Simulation summary

Ti2SnO6 in P-31m, No. 162; r2SCAN+rVV10; volumetric mass density: 5.36 g/cm³; E_compound − E_competing phases: 39 meV atom⁻¹; cohesive energy (E_coh): 6.24 eV/atom
Mg2BeHg3Se3Te3 in Cm, No. 8; DFT (PBEsol); incompressibility: 44 GPa
AgGa2AsSe2 in I-4m2, No. 119; r2SCAN+rVV10; Ag-site Vzz: -6.35 ×10²¹ V/m²; asymmetry parameter of the electric field gradient at Ag: 0.00; Ga-site Vzz: -3.17 ×10²¹ V/m²; asymmetry parameter of the electric field gradient at Ga: 0.53; abs(CQ) for Ga: 13.1 MHz; maximum gallium nuclear quadrupole resonance (NQR) frequency: 6.86 MHz
Ni3Sn in I4/mmm, No. 139; rev-vdW-DF2; theoretical E_gap: 0.00 eV; vs experimental value: Ni3Sn (P63/mmc): band gap 0 eV (a metal, no gap)